{"formula": "CuRuLa2", "sg": "Fm-3m", "xc": "r2SCAN meta-GGA", "energy above hull (E_hull) [meV/atom]": 103, "crystal binding energy relative to isolated atoms [eV atom⁻¹]": 4.67, "D(E_F) [per eV per atom]": 0.66, "unrenormalized Sommerfeld coefficient γ_0 [mJ/(mol K²)]": 6.20, "density [g cm⁻³]": 7.97}
{"formula": "NbNi2Zn2", "sg": "Cmmm", "xc": "r2SCAN meta-GGA", "energy above hull (E_hull) [meV/atom]": 117, "crystal binding energy relative to isolated atoms [eV atom⁻¹]": 3.87, "D(E_F) [per eV per atom]": 0.55, "unrenormalized Sommerfeld coefficient γ_0 [mJ/(mol K²)]": 6.55, "density [g cm⁻³]": 8.34}
{"formula": "PdNbTiHf", "sg": "P4mm", "xc": "r2SCAN meta-GGA", "energy above hull (E_hull) [meV/atom]": 43, "crystal binding energy relative to isolated atoms [eV atom⁻¹]": 5.72, "D(E_F) [per eV per atom]": 0.79, "unrenormalized Sommerfeld coefficient γ_0 [mJ/(mol K²)]": 7.48, "density [g cm⁻³]": 10.02, "ΔH_f (incl. SOC) [eV atom⁻¹]": -0.330}
{"formula": "CdMgEuAs2", "sg": "P3m1", "xc": "r2SCAN meta-GGA", "energy above hull (E_hull) [meV/atom]": 0.0, "crystal binding energy relative to isolated atoms [eV atom⁻¹]": 3.11, "D(E_F) [per eV per atom]": 0.02, "unrenormalized Sommerfeld coefficient γ_0 [mJ/(mol K²)]": 0.25, "density [g cm⁻³]": 5.91}
{"formula": "Y2ScCu3", "sg": "P4/mmm", "xc": "r2SCAN meta-GGA", "energy above hull (E_hull) [meV/atom]": 26, "crystal binding energy relative to isolated atoms [eV atom⁻¹]": 4.22, "D(E_F) [per eV per atom]": 0.57, "unrenormalized Sommerfeld coefficient γ_0 [mJ/(mol K²)]": 8.10, "density [g cm⁻³]": 5.89}
{"formula": "Ga2InNi5", "sg": "I4/mmm", "xc": "r2SCAN meta-GGA", "energy above hull (E_hull) [meV/atom]": 80, "crystal binding energy relative to isolated atoms [eV atom⁻¹]": 4.14, "D(E_F) [per eV per atom]": 0.56, "unrenormalized Sommerfeld coefficient γ_0 [mJ/(mol K²)]": 10.56, "density [g cm⁻³]": 9.27}
{"formula": "MgEuBaSb2", "sg": "Cmc21", "xc": "r2SCAN+rVV10", "energy above hull (E_hull) [meV/atom]": 0.0, "crystal binding energy relative to isolated atoms [eV atom⁻¹]": 3.57, "D(E_F) [per eV per atom]": 0.10, "unrenormalized Sommerfeld coefficient γ_0 [mJ/(mol K²)]": 1.10, "density [g cm⁻³]": 5.43, "ΔH_f (incl. SOC) [eV atom⁻¹]": -1.168}
{"formula": "Sc6Ru5Ge", "sg": "Immm", "xc": "r2SCAN meta-GGA", "energy above hull (E_hull) [meV/atom]": 0.0, "crystal binding energy relative to isolated atoms [eV atom⁻¹]": 5.62, "D(E_F) [per eV per atom]": 0.32, "unrenormalized Sommerfeld coefficient γ_0 [mJ/(mol K²)]": 9.0, "density [g cm⁻³]": 7.06}
{"formula": "ZnLaGe", "sg": "P-6m2", "xc": "r2SCAN meta-GGA", "energy above hull (E_hull) [meV/atom]": 12, "crystal binding energy relative to isolated atoms [eV atom⁻¹]": 3.88, "D(E_F) [per eV per atom]": 0.56, "unrenormalized Sommerfeld coefficient γ_0 [mJ/(mol K²)]": 3.93, "density [g cm⁻³]": 6.60}
{"formula": "In2Pd2Sr", "sg": "Pnma", "xc": "r2SCAN meta-GGA", "energy above hull (E_hull) [meV/atom]": 25, "crystal binding energy relative to isolated atoms [eV atom⁻¹]": 3.64, "D(E_F) [per eV per atom]": 0.47, "unrenormalized Sommerfeld coefficient γ_0 [mJ/(mol K²)]": 5.60, "density [g cm⁻³]": 7.54}
{"formula": "SnSbP", "sg": "C2/m", "xc": "r2SCAN+rVV10", "energy above hull (E_hull) [meV/atom]": 89, "crystal binding energy relative to isolated atoms [eV atom⁻¹]": 3.22, "D(E_F) [per eV per atom]": 0.25, "unrenormalized Sommerfeld coefficient γ_0 [mJ/(mol K²)]": 1.77, "density [g cm⁻³]": 5.81, "ΔH_f (incl. SOC) [eV atom⁻¹]": 0.050}
{"formula": "In3Ag2RuMg3", "sg": "P-62m", "xc": "r2SCAN meta-GGA", "energy above hull (E_hull) [meV/atom]": 53, "crystal binding energy relative to isolated atoms [eV atom⁻¹]": 2.86, "D(E_F) [per eV per atom]": 0.42, "unrenormalized Sommerfeld coefficient γ_0 [mJ/(mol K²)]": 8.82, "density [g cm⁻³]": 6.96}
{"formula": "zinc blende CrN", "xc": "r2SCAN meta-GGA", "energy above hull (E_hull) [meV/atom]": 194, "crystal binding energy relative to isolated atoms [eV atom⁻¹]": 4.81, "D(E_F) [per eV per atom]": 0.31, "unrenormalized Sommerfeld coefficient γ_0 [mJ/(mol K²)]": 1.48, "density [g cm⁻³]": 5.18, "expt.": "CrN (cubic, Fm-3m): density = 6.14 g/cm³ (theoretical density); CrN (rock-salt, Fm-3m): cohesive energy = 5.15 eV per atom"}
{"formula": "GaMnRh2", "sg": "P4/mmm", "xc": "r2SCAN meta-GGA", "energy above hull (E_hull) [meV/atom]": 24, "crystal binding energy relative to isolated atoms [eV atom⁻¹]": 4.89, "D(E_F) [per eV per atom]": 0.38, "unrenormalized Sommerfeld coefficient γ_0 [mJ/(mol K²)]": 3.60, "density [g cm⁻³]": 10.01}
{"formula": "LaPd2Si2", "sg": "P4/nmm", "xc": "r2SCAN meta-GGA", "energy above hull (E_hull) [meV/atom]": 22, "crystal binding energy relative to isolated atoms [eV atom⁻¹]": 5.23, "D(E_F) [per eV per atom]": 0.50, "unrenormalized Sommerfeld coefficient γ_0 [mJ/(mol K²)]": 5.90, "density [g cm⁻³]": 7.38, "expt.": "LaPd2Si2 (I4/mmm): Sommerfeld coefficient = 6 mJ/(mol K²) (at a low temperature, from the heat capacity)"}
{"formula": "Ga8Zn3Sr3", "sg": "Immm", "xc": "r2SCAN meta-GGA", "energy above hull (E_hull) [meV/atom]": 81, "crystal binding energy relative to isolated atoms [eV atom⁻¹]": 2.70, "D(E_F) [per eV per atom]": 0.24, "unrenormalized Sommerfeld coefficient γ_0 [mJ/(mol K²)]": 7.8, "density [g cm⁻³]": 5.90}